First-principles data

At the rSCAN level, Al₈AsP₃Sb₄ (R3m, rhombohedral) shows a harmonic mean of the directional hole effective masses of 0.240 m₀.
According to LAK, A15 Mo₃Si has a volume per atom of 15.1 Å³ per atom. When Mo3Si (Pm-3n) is measured, the volume is 14.58 Å³/atom (diffraction).
According to DFT-r2SCAN, Cu₂Cd Laves phase (P6₃/mmc, hexagonal) has a ρ of 9.29 g cm⁻³ and a DOS(E_F) of 0.34 per eV per atom.
According to r²SCAN+rVV10, W₃TeSe₂S₃ (P2₁, monoclinic) has a volume per atom of 20.5 Å³ per atom.
According to r²SCAN+rVV10, AuSbTe (P3m1, trigonal) has a net magnetization of 0.00 μB/atom.
According to PET-OMAD-S (machine-learned potential), In₃STe₂ (P3̄m1, trigonal) has a bulk modulus B_0 of 50 GPa.
At the DFT-PBE level, B2 YAu (Pm3̄m, cubic) shows a ΔE_f of -0.89 eV atom⁻¹.
At the r²SCAN+D4 level, Li₂Se (P6₃mc, hexagonal) shows a ρ of 2.99 g cm⁻³ and an E_hull (compound itself excluded from the hull) of 86 meV per atom. In experiments on Li2Se (Fm-3m), the density is 2.91 g/cm³.